DFT results

GGA-PBEsol gives Eu<sub>2</sub>CN<sub>2</sub>Cl<sub>2</sub> [C2/m] a shortest distance between two atoms of 1.237 Å.

r2SCAN+rVV10 gives CsAg<sub>2</sub>PSe<sub>4</sub> [I222] an electron effective mass of 0.84 electron masses.

r2SCAN meta-GGA predicts that Sc<sub>3</sub>Pd<sub>2</sub>PtIn<sub>3</sub> [P-62m] has an electrons per atom (filled shells, Sc 3d) of 1.7, a band centre from the Fermi level (filled shells, Sc 3d) of -1.93 eV, an electrons per atom (filled shells, Pd 4d) of 9.3, a band centre from the Fermi level (filled shells, Pd 4d) of -3.36 eV, an electrons per atom (filled shells, Pt 5d) of 9.0 and a band centre from the Fermi level (filled shells, Pt 5d) of -3.49 eV.

r2SCAN meta-GGA gives HoB<sub>6</sub>(1 1 0) surface [Pm-3m] (outermost layer half a plane of HoB<sub>2</sub>, subsurface 2 B) a work function of 3.91 eV. In the lab, HoB6 (Pm-3m) shows a work function of 3.42 eV (thermionic).

PBEsol+DMFT gives NbVW<sub>2</sub> [P4/mmm] a calculated band gap of 0.00 eV.

r2SCAN+rVV10 gives BaYInBr6 [P-31c] an energy above hull of 73 meV/atom, a cohesive energy of 3.91 eV/atom and a density of 3.96 g/cm³.

r2SCAN+rVV10 gives Sr<sub>2</sub>Sn<sub>3</sub>Bi<sub>3</sub> [P-62m] a plasma frequency of 2.59 eV, a rms Fermi velocity of 4.53 ×10⁵ m/s, a resistivity times mean free path of 35.8 ×10⁻¹⁶ Ω m², a lowest plasma frequency of 1.98 eV, a highest plasma frequency of 3.51 eV and a resistivity times mean free path along best axis of 21.1 ×10⁻¹⁶ Ω m².

r2SCAN+rVV10 gives K<sub>2</sub>RaCl<sub>4</sub> [Cmcm] an energy above hull of 62 meV/atom, a cohesive energy of 3.77 eV/atom, a density of 3.23 g/cm³ and a formation energy with spin-orbit coupling of -2.517 eV/atom.

EAM (force field) predicts that MgTi<sub>2</sub>Pd<sub>3</sub> [P4/mmm] (remark: doubtful: it relaxed to a cell whose proportions differ from the given one's by over 8%) has a bulk modulus of 108 GPa.

HSE06 hybrid DFT predicts that tetragonal spinel LiZnNbO<sub>4</sub> [P4<sub>3</sub>22] has a calculated band gap of 4.59 eV.

r2SCAN meta-GGA gives Sc<sub>6</sub>CuAuIn<sub>4</sub> [I4/mmm] a lattice constant a of 4.717 Å, a lattice constant c of 22.67 Å, a density of 6.515 g/cm³ and a mean distance to the nearest neighbour of 2.982 Å.

PBEsol+D3(BJ) predicts that Mg<sub>2</sub>HgZn<sub>5</sub>S<sub>8</sub> [P3m1] has a calculated band gap of 1.27 eV.

GGA-PBEsol predicts that AgZnNbO<sub>4</sub> [I-4] (-0.75% biaxial strain in the (001) plane) has an energy relative to the unstrained cell of 0.237 meV/atom and a mean in-plane stress, positive in tension of -0.249 GPa.

GGA-PBEsol predicts that Y<sub>2</sub>SbO<sub>2</sub> [I4/mmm] (on the lattice of Y2BiO2) has a lowest optical phonon at the zone centre (negative if imaginary) of 62.34 cm⁻¹.

r2SCAN meta-GGA predicts that CaAuSn(1 0 1) surface [Imm2] (outermost layer half a plane of Ca, subsurface Ca and 2 Sn and, on the other side, outermost layer half a plane of Ca, subsurface 2 Au) has a mean surface energy of 0.99 J/m² and a mean tensile surface stress averaged over directions of -0.5 N/m.

r2SCAN meta-GGA predicts that Pt5Zn2Ge [Pbam] has a density of 16.68 g/cm³, an energy above competing phases of -15 meV/atom, a cohesive energy of 4.91 eV/atom and a states at Fermi level of 0.16 per eV per atom.

HSE06 hybrid DFT gives Ti on Hf's site next to a vacancy of Hf in HfSiO4 [I41/amd] (remark: Ti_Hf–v_Hf(-4) may not be converged) a transition level above valence band (-2/-4) of 2.17 eV and a transition level below conduction band (-2/-4) of 5.07 eV.

MACE-MPA-0 (machine-learned potential) predicts that Rb<sub>4</sub>HgP<sub>2</sub> [R-3m] has a bulk modulus of 14 GPa.

GGA-PBEsol gives RbY<sub>2</sub>TlS<sub>4</sub> [P-6m2] an elastic constant C13 of 29.24 GPa, an elastic constant C33 of 87.83 GPa, an elastic constant C44 of 26.55 GPa, a Poisson's ratio (Hill average) of 0.261, a longitudinal speed of sound in a polycrystal of 4.216 km/s and a transverse speed of sound in a polycrystal of 2.399 km/s.

PET-OMat-S (machine-learned potential) predicts that Sr<sub>3</sub>V<sub>2</sub>O<sub>6</sub> [I4/mmm] has a lowest optical phonon at the zone centre (negative if imaginary) of 88.43 cm⁻¹.

r2SCAN meta-GGA gives TbS2 [P21/c] (at 600 K) a lattice thermal conductivity (a) of 1.4 W/(m K), a lattice thermal conductivity (b) of 1.6 W/(m K) and a lattice thermal conductivity (c) of 1.5 W/(m K).

r2SCAN meta-GGA predicts that V4CoRh5Pt2 [C2/m] has a formation energy of -0.39 eV per atom.

r2SCAN with spin–orbit coupling predicts that Fe<sub>3</sub>Si [Pm-3n] has a spin magnetisation of 1.90 T. Experimentally, Fe3Si (Fm-3m) has a saturation magnetisation of 1.24 T.

r2SCAN+rVV10 predicts that Cs<sub>2</sub>Ti<sub>9</sub>Pb<sub>5</sub>Bi<sub>6</sub> [R-3m] has a volume of 27.0 Å³ per atom.

HSE06 hybrid DFT predicts that LuCoC2 [Amm2] (+0.75% shear strain between [001] and [010]) has a calculated band gap of 0.00 eV. Measurements on unstrained LuCoC2 (Amm2) find a band gap of 0 eV (a metal, no gap).

rev-vdW-DF2 predicts that Mo<sub>4</sub>InGeC<sub>2</sub> [P-6m2] has a density of states within about 0.4 eV of the Fermi level of 0.599 states/eV per atom.

r2SCAN meta-GGA predicts that TiNbSi [Pnma] has a quadrupole coupling size (Nb) of 15.9 MHz, a highest NQR line (Nb) of 2.56 MHz, a field gradient Vzz (Si) of -2.71 ×10²¹ V/m² and a field gradient's asymmetry (Si) of 0.06.

HISS gives Sr<sub>2</sub>ZnCd<sub>3</sub>Sn<sub>2</sub>Si<sub>2</sub> [C2] a density of states within about 0.2 eV of the Fermi level of 0.176 states/eV per atom.

GGA-PBEsol predicts that Al<sub>2</sub>C<sub>3</sub>N<sub>6</sub> [R-3c] has a formation energy of -0.47 eV per atom.

r2SCAN+rVV10 predicts that a rhombohedral sodium bifluoride (01-12)/indium monoselenide (0001) (P6<sub>3</sub>/mmc) junction has a work of separation of 0.20 J/m², a shortest distance across of 3.14 Å and an interface dipole of -0.18 eV.

HSE06 hybrid DFT predicts that the Lu self-interstitial in Lu<sub>2</sub>SiO<sub>5</sub> [P2<sub>1</sub>/c] has a transition level above valence band (+3/+2) of 4.12 eV, a transition level below conduction band (+3/+2) of 2.23 eV, a transition level above valence band (+2/+1) of 5.19 eV, a transition level below conduction band (+2/+1) of 1.16 eV, a transition level above valence band (+1/0) of 5.68 eV and a transition level below conduction band (+1/0) of 0.67 eV.

r2SCAN meta-GGA gives Ti<sub>5</sub>VSb<sub>2</sub> [P-4m2] a resistivity times mean free path along worst axis of 17.7 ×10⁻¹⁶ Ω m².